Task: estimate the PET-OMAD-S (machine-learned potential) result for CaAl2Si2-type BaMg2As2.
Answer: lowest Γ-point phonon frequency excluding acoustic modes (imaginary reported as negative) 91.12 cm-1, orientation-averaged linear thermal expansion coefficient αL(300 K) 13.35 10⁻⁶/K, CTE perpendicular to c at 300 K 14.49 10⁻⁶/K, c-axis coefficient of thermal expansion (CTE) at 300 K 11.07 10⁻⁶/K, mean Gruneisen parameter ⟨γ⟩ (300 K) 1.260 and Cp(300 K) 119.65 J/(mol K)

Task: estimate the a learned potential, harmonic, at constant volume, on a structure that the potential relaxed and DFT didn't result for YNiIr3Pt [P-6m2] (element: Y).
Answer: MLIP harmonic CV(298 K) 143.4 J/(mol K)

Task: estimate the PET-OMAD-S (machine-learned potential) result for Be5Pt [F-43m].
Answer: lowest Γ-point phonon frequency excluding acoustic modes (imaginary reported as negative) 272.9 cm-1, orientation-averaged linear thermal expansion coefficient αL(300 K) 10.59 10⁻⁶/K, mean Gruneisen parameter ⟨γ⟩ (300 K) 1.613, Cp(300 K) 104.34 J/(mol K) and entropy at 298.15 K 86.58 J/(mol K)

Task: estimate the PBEsol, quasi-harmonic to first order, at constant pressure, with the electrons' part, if any result for TmTl3 [Pm-3m].
Answer: isobaric heat capacity Cp at 300 K (PBEsol) 104.4 J/(mol K)

Task: estimate the a learned potential, harmonic, at constant volume, on a structure that the potential relaxed and DFT didn't result for Cs2AgAlC6 [Pmm2].
Answer: MLIP harmonic CV(298 K) 191 J/(mol K)

Task: estimate the PBEsol result for LiCu2Si [Fm-3m].
Answer: lowest Γ-point phonon frequency excluding acoustic modes (imaginary reported as negative) 139.3 cm-1, orientation-averaged linear thermal expansion coefficient αL(300 K) 17.52 10⁻⁶/K, mean Gruneisen parameter ⟨γ⟩ (300 K) 1.965, Cp(300 K) 90.12 J/(mol K) and entropy at 298.15 K 107.96 J/(mol K)

Measurements on BN (phase not stated) find a standard entropy of 15 J/(mol K) (298 K).
Task: estimate the PET-OMAD-S (machine-learned potential) result for w-BN [P63mc].
Answer: entropy at 298.15 K 7.312 J/(mol K)

Task: estimate the PBEsol result for Sn3PbO8 [Immm].
Answer: orientation-averaged linear thermal expansion coefficient αL(300 K) 3.974 10⁻⁶/K, mean Gruneisen parameter ⟨γ⟩ (300 K) 0.800, Cp(300 K) 232.1 J/(mol K) and entropy at 298.15 K 241.4 J/(mol K)

In the lab, CaCN2 (R-3m) shows a heat capacity of 83.2 J/(mol K) (F5_1, 298 K).
Task: estimate the PET-OMAD-S (machine-learned potential) result for calcium cyanamide (CaCN2) [R-3m].
Answer: lowest Γ-point phonon frequency excluding acoustic modes (imaginary reported as negative) 245.7 cm-1, orientation-averaged linear thermal expansion coefficient αL(300 K) 8.767 10⁻⁶/K, CTE perpendicular to c at 300 K 9.555 10⁻⁶/K, c-axis coefficient of thermal expansion (CTE) at 300 K 7.190 10⁻⁶/K, mean Gruneisen parameter ⟨γ⟩ (300 K) 0.868 and Cp(300 K) 69.36 J/(mol K)

Q: What does PET-OMAD, anharmonic (SCPH), at 300 K (on a structure that the potential relaxed and DFT didn't) give for Ba3PBr3 [Pm-3m] (temperature: 300)?
A: The volume at 300 K from SCPH with a machine-learned potential is 39.33 Å³ per atom and the lattice vibrational entropy at T = 300 K (SCPH, ML force field) is 344.4 J/(mol K).

As measured, NiAl (B2 (CsCl type), Pm-3m) has a linear thermal expansion coefficient of 15.1 10⁻⁶/K. As measured, NiAl (Pm-3m) has a linear thermal expansion coefficient of 15 10⁻⁶/K and a heat capacity of 45.9 J/(mol K) (300 K).
Task: estimate the PBEsol result for nickel monoaluminide (NiAl) [P-6m2].
Answer: lowest Γ-point phonon frequency excluding acoustic modes (imaginary reported as negative) 221.7 cm-1, orientation-averaged linear thermal expansion coefficient αL(300 K) 11.76 10⁻⁶/K, CTE perpendicular to c at 300 K 13.80 10⁻⁶/K, c-axis coefficient of thermal expansion (CTE) at 300 K 7.681 10⁻⁶/K, mean Gruneisen parameter ⟨γ⟩ (300 K) 1.789 and Cp(300 K) 45.66 J/(mol K)

Task: estimate the PET-OMAD-S (machine-learned potential) result for Mg4AgAu3Sb4 [P-43m].
Answer: orientation-averaged linear thermal expansion coefficient αL(300 K) 18.07 10⁻⁶/K, mean Gruneisen parameter ⟨γ⟩ (300 K) 2.073, Cp(300 K) 297.6 J/(mol K) and entropy at 298.15 K 484.3 J/(mol K)

Q: What does r2SCAN+rVV10, harmonic, at constant volume give for Zn2(NH2)F3 [Cm]?
A: The r²SCAN-calculated harmonic lattice heat capacity Cv at 298 K is 137.6 J/(mol K).

Q: What does PBEsol give for ScCo2Si2 [I4/mmm]?
A: The lowest Γ-point phonon frequency excluding acoustic modes (imaginary reported as negative) is 196.8 cm-1, the orientation-averaged linear thermal expansion coefficient αL(300 K) is 7.962 10⁻⁶/K, the mean Gruneisen parameter ⟨γ⟩ (300 K) is 1.517, the Cp(300 K) is 108.75 J/(mol K) and the entropy at 298.15 K is 111.35 J/(mol K).

Q: What does a learned potential, harmonic, on a structure that the potential relaxed and DFT didn't give for Cu3ScSe3 [R-3]?
A: The edge ratio ν_high/ν_low of the lowest-lying vibrational band gap predicted by an ML potential (1 for a gapless spectrum) is 1.04, the MLIP zero-point energy E_ZPE is 26.2 meV/atom and the vibrational entropy at 298 K from a machine-learning potential is 265.3 J/(mol K).

Measurements on MoC (hexagonal) find a linear thermal expansion coefficient of 5.76 10⁻⁶/K. Measurements on MoC (phase not stated) find a linear thermal expansion coefficient of 5.95 10⁻⁶/K (273 to 1073 K), a linear thermal expansion coefficient of 5.67 10⁻⁶/K (298 to 1273 K) and a heat capacity of 30.7 J/(mol K) (298 K).
Task: estimate the PET-OMAD-S (machine-learned potential) result for WC-type molybdenum monocarbide (MoC).
Answer: lowest Γ-point phonon frequency excluding acoustic modes (imaginary reported as negative) 579.9 cm-1, orientation-averaged linear thermal expansion coefficient αL(300 K) 4.545 10⁻⁶/K, CTE perpendicular to c at 300 K 4.321 10⁻⁶/K, c-axis coefficient of thermal expansion (CTE) at 300 K 4.994 10⁻⁶/K, mean Gruneisen parameter ⟨γ⟩ (300 K) 1.506 and Cp(300 K) 35.72 J/(mol K)